DFT results

crystal  space group  system  method  remark  result  measured
CaCu2SnS4  I-42m  -  r²SCAN  signs depend on the cell's orientation  second-harmonic coefficient (d14) -27.0 pm/V  -
potassium lanthanum neptunium telluride K$_{3}$LaNp$_{2}$Te$_{6}$  C2/m  -  r2SCAN+rVV10  -  theoretical band gap 0.92 eV  -
CaSc3Au4  R-3m  -  r²SCAN  -  interband ε2 (3 eV) 7.6; interband ε2 (5 eV) 5.5  -
MgGa$_{2}$GeN$_{4}$  I$\bar{4}$2m  Mg vacancy defect  r2SCAN with HSE06 band edges  -  unpaired electrons (charge -1) 1; unpaired electrons (charge -2) 0.00  -
barium antimonide Ba$_{2}$Sb  I4/mmm  -  r2SCAN+SOC  -  volume 43.4 Å³ per atom  -
hafnon (hafnium(IV) silicate)  -  F at the O position adjacent to a Si vacancy defect  r²SCAN  the host may rearrange around F_O–v_Si(0); F_O–v_Si can rearrange into a lower defect  transition level above valence band (0/-3) 1.87 eV  -
titanium carbide Ti$_{3}$C$_{2}$  R$\bar{3}$m  -  GGA-PBEsol  -  energy of formation -0.81 eV per atom  -
iron bismuth arsenide Fe$_{4}$BiAs  Imma  -  HSE06  -  theoretical band gap 0.00 eV  -
Ni$_{2}$Bi intermetallic  C2/m  -  r2SCAN+rVV10  -  theoretical band gap 0.00 eV  -
C$_{13}$H$_{12}$N$_{2}$O$_{2}$  P$\bar{1}$  external pressure of 3 GPa  rVV10  -  lattice constant a 6.029 Å; lattice constant b 8.068 Å; lattice constant c 10.62 Å; density 1.659 g/cm³; mean distance to the nearest neighbour 1.156 Å; shortest distance from H to its first shell of neighbours 1.085 Å  C13H12N2O2 (P-1): a = 6.737, b = 9.515, c = 10.495 Å (single crystal, 298 K, single-crystal X-ray diffraction, on the paper's own axes)
C8H18N2O4  P-1  -  HSE06  -  theoretical band gap 6.78 eV  -
VNi$_{2}$Ir intermetallic  I$\bar{4}$m2  -  r²SCAN  -  nearest neighbours (Ni–Ni) 2.56 Å; nearest neighbours (V–Ir) 2.56 Å; nearest neighbours (V–Ni) 2.56 Å  -